Simulation summary

Calculations on ScFe2Ir5 (I4/mmm) with DFT-r2SCAN yield a root-mean-square Fermi velocity of 2.54 10⁵ m/s.
With PET-OMAD-S (machine-learned potential), we obtain for tetragonal Sc₂NiPdSb₂ (P4̄m2) a shear modulus (Hill average) of 53.75 GPa, a Young's modulus (Hill average) of 137.6 GPa, a highest zone-centre vibration of the computed cell of 251.3 cm⁻¹, an energy of mixing from ScNiSb and ScPdSb in the F-43m structure of 6.866 meV/atom, a Poisson's ratio (Hill average) of 0.280 and a longitudinal speed of sound in a polycrystal of 4.992 km/s.
Calculations on orthorhombic ThPd (Pnma) with DFT-r2SCAN yield a computed band gap of 0.00 eV.
With r2SCAN+rVV10, we obtain for monoclinic NaCrTi₂O₆ (C2/m) a formation energy of -2.90 eV per atom.
Calculations on tetragonal TiMo₂ (I4/mmm) with linear response in PBEsol yield an electron-phonon coupling λ of 0.33.
In the lab, MnO (rock-salt, Fm-3m) shows an ordered moment of 4.7 μB (for Mn). Calculations on orthorhombic MnO (Cmc2₁) with r2SCAN+U yield a largest atomic moment of 4.00 μB, a magnetisation of 0.00 T and a lead of parallel spins over the best other order of -172 meV per magnetic atom.
With DFT-r2SCAN, we obtain for tetragonal Co₂NiPd (P4₂/mmc) a density of 9.84 g/cm³, a cohesive energy of 4.51 eV/atom and a states at Fermi level of 0.739 per eV per atom.
Calculations on YZnGa (P63mc) with DFT-r2SCAN yield a formation energy of -0.68 eV per atom.
Calculations on tetragonal W₂AlSi₃ (P4mm) with DFT-r2SCAN yield a density of 9.60 g/cm³, an energy above competing phases of 7 meV/atom, a cohesive energy of 5.86 eV/atom and a states at Fermi level of 0.32 per eV per atom.
With DFT-r2SCAN, we obtain for YOs3Si2 (P6/mmm) a largest atomic moment of 0.27 μB, a magnetisation of 0.11 T, a size of the spin polarisation at Fermi level of 10 % and a lead of parallel spins over the best other order of 4 meV per magnetic atom.
With DD-r2SCANH with spin-orbit coupling, we obtain for tetragonal ZnTa₂O₆ (P4₂/mnm) an excess of the least direct gap over the band gap by DD-r2SCANH of 0.00 eV.
With Boltzmann equation in PET-OMAD (on a structure that the potential relaxed and DFT didn't), we obtain for ScGaSe2S (Pmn21) (temperature: 300) a mean lattice thermal conductivity at 300 K by the Boltzmann equation in a learned potential of 5.40 W/(m K), a lattice thermal conductivity in its best direction at 300 K by the Boltzmann equation in a learned potential of 8.50 W/(m K), a lattice thermal conductivity in its worst direction at 300 K by the Boltzmann equation in a learned potential of 2.70 W/(m K), a ratio of the best direction's lattice thermal conductivity to the worst's at 300 K by the Boltzmann equation in a learned potential of 3.16, a mean lattice thermal conductivity with one isotope of each element at 300 K by the Boltzmann equation in a learned potential of 5.50 W/(m K) and a mean width of the phonons, as a share of their frequency, at 300 K by the Boltzmann equation in a learned potential of 1.4 %.
Calculations on antiperovskite La₃SnC with r2SCAN with the coupling to phonons yield a Sommerfeld coefficient γ in r2SCAN of 10.17 mJ/(mol K²).
As measured, ScIn3 (Pm-3m) has a volume of 22.18 Å³/atom (diffraction). With DFT-PBE, we obtain for AuCu3-type ScIn₃ (Pm3̄m) a volume of 23.3 Å³ per atom.
With DFT-r2SCAN, we obtain for trigonal WN₂H (P3m1) a volume of 10.0 Å³ per atom.
Calculations on A-site-ordered perovskite CaCu₃Cr₄O₁₂ with PBE+U yield a largest spin moment on one atom of 2.790 μB.